Simulation summary

SevenNet-0 (machine-learned potential) run on Ti-Pd-Al compound Ti₃PdAl₂ (space group Cmmm) finished: volume = 16.0 Å³ per atom
r²SCAN run on magnesium zirconate (MgZrO₃) (space group R-3) finished: volume = 11.6 Å³ per atom
r²SCAN run on CaIrPtSi₂ (calcium iridium platinum silicide) (space group P4/nmm) finished: volume = 17.0 Å³ per atom
r²SCAN run on Ca-La-Pd compound CaLa₂Pd₂ (space group P4/mbm) finished: volume = 27.1 Å³ per atom
PET-OMat-S+D3(BJ) (machine-learned potential) run on Cu2GeCl6 (space group R-3) finished: volume = 21.2 Å³ per atom
SG4 run on HgCdSTe (space group R3m) finished: volume = 29.6 Å³ per atom
r2SCAN+D3(BJ)-ATM run on TaAu5 (space group C2/m), +3% biaxial strain in the (001) plane finished: volume = 17.8 Å³ per atom
r2SCAN+U+rVV10 run on CsV₂Cl₈ (cesium vanadium chloride) (space group C2/m) finished: volume = 31.4 Å³ per atom
r²SCAN run on BaGe₃Te₄ (space group Pm), +0.75% biaxial strain in the (100) plane finished: volume = 32.7 Å³ per atom
r²SCAN run on YZrPd6 (space group Fm-3m) finished: volume = 16.5 Å³ per atom
r²SCAN run on Pd3Pt2Al (space group Cmmm) finished: volume = 14.7 Å³ per atom
SevenNet-l3i5 (machine-learned potential) run on RuNiCuAl2 (space group I4mm) finished: volume = 12.6 Å³ per atom
r2SCAN+rVV10 run on Cs2TeO4 (space group Pnma) finished: volume = 22.9 Å³ per atom
GGA-PBEsol run on In₄PAs₂Sb (space group P-4m2) finished: volume = 29.0 Å³ per atom
r²SCAN run on rubidium tetrathioarsenate (Rb₃AsS₄) (space group I-43m) finished: volume = 31.9 Å³ per atom
rVV10 run on NaBe₄P₃ (sodium beryllium phosphide) (space group R-3m) finished: volume = 14.5 Å³ per atom
AM05 run on wurtzite aluminum nitride (space group P6₃mc) finished: volume = 10.5 Å³ per atom; vs measured: volume 10.43 Å³/atom (diffraction)
r²SCAN run on WRu2Pt4 (space group C2/m) finished: volume = 14.8 Å³ per atom
r²SCAN run on HfZr3N (space group Pm-3m) finished: volume = 18.8 Å³ per atom
r2SCAN+rVV10 run on Bi2ZnFeTe5 (space group P-1) finished: volume = 31.6 Å³ per atom
r²SCAN run on K₂InBiIBr₅ (space group P1) finished: volume = 40.3 Å³ per atom
r²SCAN run on SrAu2S4 (space group I41/a) finished: volume = 22.7 Å³ per atom
DFT-LDA run on alpha-Bi2O3 (space group P21/c) finished: volume = 15.7 Å³ per atom; vs measured: volume 16.47 Å³/atom (diffraction)
HSE run on Sc-Al-Rh compound ScAlRh₂ (space group Fm-3m) finished: volume = 14.7 Å³ per atom
MACE-MPA-0+D3(BJ) (machine-learned potential) run on CsKI₂O₆ (space group Pm), +0.75% biaxial strain in the (001) plane finished: volume = 19.5 Å³ per atom
r2SCAN+rVV10 run on Hf₃CBi₂ (space group Immm) finished: volume = 22.4 Å³ per atom
HSE run on AgTlTe (space group Pnma), -0.8% biaxial strain in the (001) plane finished: volume = 28.6 Å³ per atom; vs measured: unstrained AgTlTe (Pnma): volume 27.63 Å³/atom (diffraction)
r²SCAN run on Pt-Cu-Ag-Ga compound Pt₄CuAgGa₂ (space group Cmmm) finished: volume = 14.7 Å³ per atom
PET-OMAD-S (machine-learned potential) run on Zn₃Se₂Te (space group P31m) finished: volume = 24.2 Å³ per atom
HSE06+D3 run on LaFBr2 (space group R3m) finished: volume = 27.4 Å³ per atom
r2SCAN+U run on CsCoF₄ (cesium cobalt fluoride) (space group I4/mcm) finished: volume = 17.0 Å³ per atom; vs measured: CsCoF4 (I-4c2): volume 16.57 Å³/atom (diffraction)
r2SCAN+U run on Zn(V₀.₇₅Al₀.₂₅)₂O₄ (space group I4₁/a), randomly mixed alloy finished: volume = 10.3 Å³ per atom